Calculations on tetragonal Al₂As₃Ga [I-4m2] (at 1 gigapascals) with PET-MAD-S 1.6+D3(BJ) (machine-learned potential) yield a mean phonon thermal conductivity κ_ph at a temperature of 300 K of 44.16 W/mK, a phonon thermal conductivity κ_ph in the plane normal to c at 300 K of 47.62 W/mK and an average lattice thermal conductivity of the isotopically pure crystal at 300 K of 44.65 W/mK.
With PET-MAD-S 1.6+D3(BJ) (machine-learned potential), we obtain for thortveitite-type scandium pyrosilicate a mean phonon thermal conductivity κ_ph at a temperature of 300 K of 9.617 W/mK and an average lattice thermal conductivity of the isotopically pure crystal at 300 K of 9.631 W/mK. When it is measured, the thermal conductivity is 9.3 W/(m K) (polycrystal, 295 K, steady-state thermoreflectance).
Calculations on zinc-blende gallium(III) antimonide [F-43m] with r2SCAN yield a mean phonon thermal conductivity κ_ph at a temperature of 300 K of 38.75 W/mK and an average lattice thermal conductivity of the isotopically pure crystal at 300 K of 39.76 W/mK. In the lab, it shows a thermal conductivity of 36 W/(m K) (300 K, handbook value).
Calculations on eitelite C₂MgNa₂O₆ with r2SCAN yield a mean phonon thermal conductivity κ_ph at a temperature of 300 K of 3.435 W/mK, a phonon thermal conductivity κ_ph in the plane normal to c at 300 K of 3.721 W/mK, a lattice thermal conductivity in the c direction at 300 K of 2.862 W/mK and an average lattice thermal conductivity of the isotopically pure crystal at 300 K of 3.446 W/mK.
With r2SCAN, we obtain for tetragonal ordered K₀.₅Na₀.₅MgAs [P4mm] a mean phonon thermal conductivity κ_ph at a temperature of 300 K of 1.671 W/mK, a phonon thermal conductivity κ_ph in the plane normal to c at 300 K of 2.191 W/mK, a lattice thermal conductivity in the c direction at 300 K of 0.630 W/mK and an average lattice thermal conductivity of the isotopically pure crystal at 300 K of 1.711 W/mK.
With PET-MAD-S 1.6 (machine-learned potential), we obtain for GaAlAs2 [P3m1] a mean phonon thermal conductivity κ_ph at a temperature of 300 K of 42.33 W/mK, a phonon thermal conductivity κ_ph in the plane normal to c at 300 K of 45.28 W/mK, a lattice thermal conductivity in the c direction at 300 K of 36.43 W/mK and an average lattice thermal conductivity of the isotopically pure crystal at 300 K of 43.19 W/mK. In the lab, Al0.5Ga0.5As (alloy, F-43m) shows a thermal conductivity of 11 W/(m K) (alloy).
Calculations on orthorhombic Al₂InP₃ [Imm2] (at 1 gigapascals) with PET-OMAD-S (machine-learned potential) yield a mean phonon thermal conductivity κ_ph at a temperature of 300 K of 26.66 W/mK and an average lattice thermal conductivity of the isotopically pure crystal at 300 K of 26.71 W/mK.
Calculations on zinc-blende CdTe [F-43m] with PET-OMat-S (machine-learned potential) yield a mean phonon thermal conductivity κ_ph at a temperature of 300 K of 5.858 W/mK and an average lattice thermal conductivity of the isotopically pure crystal at 300 K of 5.963 W/mK. Experiment gives CdTe (F-43m) a thermal conductivity of 6.28 W/(m K).
With PET-OMAD-S (machine-learned potential), we obtain for trigonal Al₂AsGaP₂ [P3m1] (ε_[11-20] = -1%, uniaxial) a mean phonon thermal conductivity κ_ph at a temperature of 300 K of 36.48 W/mK, a phonon thermal conductivity κ_ph in the plane normal to c at 300 K of 40.78 W/mK, a lattice thermal conductivity in the c direction at 300 K of 27.89 W/mK and an average lattice thermal conductivity of the isotopically pure crystal at 300 K of 36.96 W/mK.